antiperovskite Ca3SnO (Pm-3m), at 300 K by r2SCAN → median mean free path (MFP) of heat-conducting phonons 13 nm, median speed of heat-carrying phonons 2.7 km s⁻¹, median phonon lifetime (heat-carrying modes) 6.4 ps
Ba2CdZnO2S2 (P3m1) by HSEsol → theoretical E_g 3.13 eV
Ge1 Mg1 Sb2 (No. 122), lithium substituting for magnesium by r2SCAN+rVV10 with HSE06 band edges → (−1/0) defect level above the top of the valence band 0.02 eV, (−1/0) defect level below the bottom of the conduction band 0.98 eV
defect chalcopyrite ZnGa2Te4, neodymium substituting for zinc by r2SCAN+rVV10 with HSE06 band edges → emission bandwidth at 300 K for hole capture by a center of charge 0 0.34 eV
φ-AgIn2 by r2SCAN+SOC → volume 22.4 A^3/atom [experimental value: volume 22.17 Å³/atom (diffraction)]
HgCd2Te2Se (Cmc21), (100) surface, ending in Cd over Te, from the bulk band edges by HSE06 → surface ionization potential (IP) 5.65 eV
C6H3F3 (C2/c), at 1.5 GPa by r2SCAN+D3(BJ) → volume 9.7 A^3/atom [experimental value: C6H3F3 (C2/c) at ambient pressure: volume 11.65 Å³/atom (233 K, diffraction)]
CuAl2-type Ta2Ni (No. 140) by r2SCAN → maximum phonon energy 43 meV
Cu1 Se2 Te1 Y4 (No. 10) by r2SCAN+rVV10 → density of states at the Fermi level 0.57 per eV per atom
O6 Sb1 Ti1 Yb1 (No. 149), 121Sb Mössbauer spectrum by r2SCAN → Sb Mössbauer shift δ (w.r.t. InSb) 8.26 mm/s, Sb quadrupole coupling constant -1.26 mm/s, electric field gradient V_zz at Sb 2.87 ×10²¹ V/m², (V_xx − V_yy)/V_zz at the Sb site 0.00
C10H9Cl3IO4S4 (P-1) by r2SCAN+rVV10 → ⟨V_Bader⟩(C) 9.6 Å^3, ⟨V_Bader⟩(H) 5.9 Å^3, ⟨V_Bader⟩(O) 16.6 Å^3, ⟨V_Bader⟩(S) 23.5 Å^3, ⟨V_Bader⟩(I) 43.8 Å^3, ⟨V_Bader⟩(Cl) 21.2 Å^3
C12H20N14Ni (P-1) by r2SCAN+rVV10 → hull distance 217 meV atom⁻¹, cohesive energy (E_coh) 4.51 eV atom⁻¹, ρ 1.78 g/cm^3
Ca2RuIrO6 (C2/m) by r2SCAN → ρ 6.94 g/cm^3, formation energy ΔE_cp relative to the most competing phases 6 meV atom⁻¹, cohesive energy (E_coh) 5.44 eV atom⁻¹
barium aluminum hafnium oxide BaAl2Hf2O8 (No. 147), on the lattice of BaAl2Ti2O8 by PBEsol → elastic-constant Debye temperature T_D 233.9 K
MgZn7Se8 (F-43m), Hf on Mg's site by HSE06 (remark: further charges may be stable) → (+1/+2) defect level above the top of the valence band 1.74 eV, (+1/+2) defect level below the bottom of the conduction band 0.75 eV
Br2 H6 Mn1 N2 (No. 12) by r2SCAN+U+rVV10 → electric field gradient V_zz at Mn -9.46 ×10²¹ V/m², (V_xx − V_yy)/V_zz at the Mn site 0.07, modulus of the manganese nuclear quadrupole coupling e²Qq/h 75.5 MHz, position of the highest-frequency peak in the manganese NQR spectrum 22.6 MHz, electric field gradient V_zz at N -5.74 ×10²¹ V/m², (V_xx − V_yy)/V_zz at the N site 0.05
CrMnPtZn intermetallic (No. 216) by r2SCAN with spin–orbit coupling → orbital moment of Cr for a-axis magnetisation -0.008 Bohr magnetons, orbital moment of Mn for a-axis magnetisation 0.017 Bohr magnetons, orbital moment of Pt for a-axis magnetisation 0.026 Bohr magnetons
lithium calcium erbium oxide LiCa3ErO5 (No. 9) by HSE06 (remark: 4f levels left out) → theoretical E_g^dir 5.73 eV
potassium lanthanum cerium telluride K3La2CeTe6 (No. 12) by r2SCAN+rVV10 shifted to the HSE06 gap → long-wavelength limit of the optical refractive index n_∞ 2.25, high-frequency dielectric constant ε_∞ 5.06, refractive index n (λ = 589 nm) 2.37, Δn (long-wavelength limit) 0.124, Δn(589 nm) 0.160, optical absorption edge at 1 μm⁻¹ (direct transitions only) 3.61 eV
lithium uranium sulfide Li7US6 (No. 146) by r2SCAN → hull distance 19 meV atom⁻¹, cohesive energy (E_coh) 3.99 eV atom⁻¹, ρ 3.06 g/cm^3, formation energy per atom including spin-orbit coupling -1.548 eV atom⁻¹
N1 Si1 Zr3 (No. 63) by r2SCAN → unscreened Drude plasma frequency ħω_p 3.32 eV, unscreened plasma energy (minimum over polarisation directions) 2.32 eV, first (lowest) plasmon energy 17.07 eV, solar absorptance of an opaque sample 47 %, light transmittance τ_v of a 10 nm layer 29 %, hyperbolic window width 0.00 eV
calcium aluminum oxide CaAl2O4 (No. 63) by DSH → theoretical minimum direct energy gap 7.922 eV
amorphous In19As28Te53 (at.%) by r2SCAN (remark: a learned potential made the glass) → static relative permittivity ε_r 22.991
rubidium gadolinium mercury sulfide RbGdHgS3 (No. 63) by r2SCAN+rVV10 → ⟨μ_spin(Gd)⟩ including induced moments 7 Bohr magnetons